| Compound | Space group | Case | Functional | Remark | Result | experimental value |
|---|---|---|---|---|---|---|
| SrC2O4·H2O | P-1, triclinic | - | r2SCAN | - | E_above_hull 56 meV per atom; energy of cohesion 5.28 eV atom⁻¹; crystal density 2.62 g/cm^3 | - |
| Sb3AsS6 | Pmc21 | - | r2SCAN | - | powder SHG coefficient 46.7 pm/V; d_max for E(2ω) ∥ E(ω) 83.7 pm/V; Miller δ 0.040 pm/V | - |
| LaRhGa | Amm2, orthorhombic | - | r2SCAN | - | computed bandgap 0.00 eV | - |
| Sr3MnN3 (0001) | P63/m, hexagonal | Sr3MnN3 termination above Sr3MnN3 | r2SCAN | - | direction-averaged surface stress (tensile positive) 0.6 N/m | - |
| Ti4NiAg | P4/mmm, tetragonal | - | r2SCAN | - | net spin moment 0.00 μB per atom | - |
| ordered MgS0.25Se0.5Te0.25 | C2/m, monoclinic | - | HSE06 | doubtful | electron effective mass m* 0.28 m₀ | - |
| IrC3O3Cl | Pma2 | - | HSE06 with spin-orbit coupling | - | HSE06 band-gap energy (SOC included) 1.45 eV; spin splitting at the top of the valence band with the HSE06 hybrid functional 84 meV; linear spin-splitting coefficient at the valence band maximum (HSE06) 1.33 eV Å; HSE06 Rashba fraction of the VBM spin texture 52 %; HSE06 share of the spin texture along one axis near the VBM 100 %; HSE06 overall share of valence-band-edge spins along a single axis 100 % | - |
| Pd14ZnAs | Amm2, orthorhombic | - | r2SCAN | - | electric field gradient Vzz at Zn -3.26 ×10²¹ V/m²; asymmetry parameter of the electric field gradient at Zn 0.75; absolute value of the nuclear quadrupole coupling constant of zinc 9.62 MHz; highest Zn NQR frequency 2.65 MHz; electric field gradient Vzz at As -5.62 ×10²¹ V/m²; asymmetry parameter of the electric field gradient at As 0.04 | - |
| CaMn2C2 | I4/mmm, tetragonal | - | r2SCAN | - | formation energy per atom -0.09 eV atom⁻¹ | - |
| HfZrMoZn | P4mm, tetragonal | - | r2SCAN | - | ρλ product along the least favorable axis 13.8 ×10⁻¹⁶ Ω m² | - |
| Mg5Pd6In | Immm, orthorhombic | - | r2SCAN | - | Pd 4d PDOS per atom integrated over occupied states 9.6; centroid of the occupied Pd 4d PDOS (EF = 0) -3.22 eV; In 5s PDOS per atom integrated over occupied states 1.2; centroid of the occupied In 5s PDOS (EF = 0) -6.41 eV; In 5p PDOS per atom integrated over occupied states 2.7; centroid of the occupied In 5p PDOS (EF = 0) -3.25 eV | - |
| ScZrC | R3, rhombohedral | - | r2SCAN | - | formation energy per atom -0.67 eV atom⁻¹ | - |
| Nb4Mo | I4/m, tetragonal | - | r2SCAN | - | Nb–Mo nearest-neighbor distance 2.79 Å | - |
| NaAu3Zr2O6 | C2/m, monoclinic | - | r2SCAN | - | net spin moment 0.00 μB per atom | - |
| ScNiPtGa | P-3m1, trigonal | - | r2SCAN | - | formation energy per atom -0.84 eV atom⁻¹ | - |
| Zr4NbC3N2 | R-3m | - | r2SCAN | - | crystal density 7.044 g/cm^3; average nearest-neighbor distance ⟨dNN⟩ 2.299 Å; lattice parameter a 3.266 Å; lattice parameter c 39.95 Å; average of the 6 shortest interatomic distances from the Zr site 2.316 Å | - |
| C13H9CoNO5 | C2/c, monoclinic | - | r²SCAN+rVV10 | - | formation energy per atom -0.30 eV atom⁻¹ | - |
| YMn2Si2 | Fmmm, orthorhombic | - | vdW-DF-cx | - | DOS within ~0.4 eV of EF 0.645 states/eV per atom; near-EF spin polarization -7.13 %; largest on-site spin moment 1.902 μB | YMn2Si2 (phase not stated): ordered moment = 1.8 μB (for Mn, 80 K, approximate, common to the compound series, neutron diffraction) |
| MgBe2Te2Se | P3m1, trigonal | - | HSE06 | - | computed minimum direct band gap 2.79 eV; computed energy gap including spin-orbit interaction 2.45 eV | - |
| CdO | P63/m, hexagonal | - | r2SCAN | - | G 12.0 GPa; Young's modulus 34.2 GPa; Poisson's ratio 0.43; crystal density 5.42 g/cm^3; inverse volume compressibility 81.1 GPa; Ranganathan–Ostoja-Starzewski anisotropy index 0.19 | CdO (Fm-3m): density = 8.15 g/cm³ (293 K, crystalline), bulk modulus = 150 GPa (powder, high-pressure X-ray diffraction) |
| TiRhP | P-62m, hexagonal | - | PBEsol | doubtful | basal-plane resistivity due to electron-phonon scattering at 300 K 129.2 uOhm cm; 300 K lattice-scattering resistivity along c 95.24 uOhm cm; electron-phonon coupling constant λ 0.378; electron mean free path (EMFP) at 300 K 3.018 nm | - |
| SmIr2Ge2 | I4/mmm, tetragonal | - | MACE-MPA-0 (machine-learned potential) | - | cell volume per atom 18.1 Å^3/atom | - |
| cubic V3Ge (110)/hexagonal Zn (10-10) interface, fit 3 | - | - | r²SCAN+rVV10 | - | work per unit area to separate the interface into two free surfaces 3.94 J m-2; minimum atom–atom distance between film and substrate 2.51 Å; contact potential -0.484 eV | - |
| LiVOsSn | F-43m | - | PBEsol | - | Hill shear modulus 60.61 GPa; modulus of elasticity (Hill average) 163.2 GPa; elastic stiffness constant C11 237.9 GPa; elastic stiffness constant C12 146.3 GPa; elastic stiffness constant C44 73.10 GPa; Poisson's ratio (Hill) 0.346 | - |
| ordered BaCuSb0.5As0.5 | P-6m2, hexagonal | - | r²SCAN+rVV10 | - | average Bader charge of Ba 1.29 e; average Bader charge of Cu -0.16 e; average Bader charge of Sb -1.02 e; average Bader charge of As -1.25 e | - |
| AlB2-type VB2 | - | - | RPBE | - | shear modulus (isotropic average) 233 GPa; E (polycrystalline average) 543 GPa; ν_iso 0.168; elastic stiffness constant C11 659 GPa; elastic stiffness constant C12 115 GPa; elastic stiffness constant C13 117 GPa | Young's modulus = 510 GPa |
| Sr2CaIr | Pnma, orthorhombic | - | r2SCAN | - | PDOS(EF) of strontium 4d orbitals per eV per atom of Sr 0.42; PDOS(EF) of calcium 3d orbitals per eV per atom of Ca 0.28; PDOS(EF) of iridium 5d orbitals per eV per atom of Ir 0.22 | - |
| CaTi2Sb2O | P4/mmm | - | r2SCAN | - | absolute value of the nuclear quadrupole coupling constant of titanium 45.8 MHz; highest Ti NQR frequency 9.78 MHz; electric field gradient Vzz at Sb -1.29 ×10²¹ V/m²; asymmetry parameter of the electric field gradient at Sb 0.00; absolute value of the nuclear quadrupole coupling constant of antimony 17.0 MHz; highest Sb NQR frequency 5.09 MHz | - |
| Sn4HgSeTe4 | I4mm, tetragonal | - | HSE06 | - | formation energy per atom -0.25 eV atom⁻¹ | - |
| C6H14N4 | C2/c, monoclinic | - | r²SCAN+rVV10 | - | elastic stiffness C46 -4.2 GPa | - |
| HfNi6Ge4 | P-6m2, hexagonal | - | r2SCAN | - | Ge 4p PDOS per atom integrated over occupied states 3.1; centroid of the occupied Ge 4p PDOS (EF = 0) -4.42 eV | - |
| Ba2Pd3AuGe4 | P-4m2, tetragonal | - | r2SCAN | - | N(EF) with SOC 0.50 per eV per atom | - |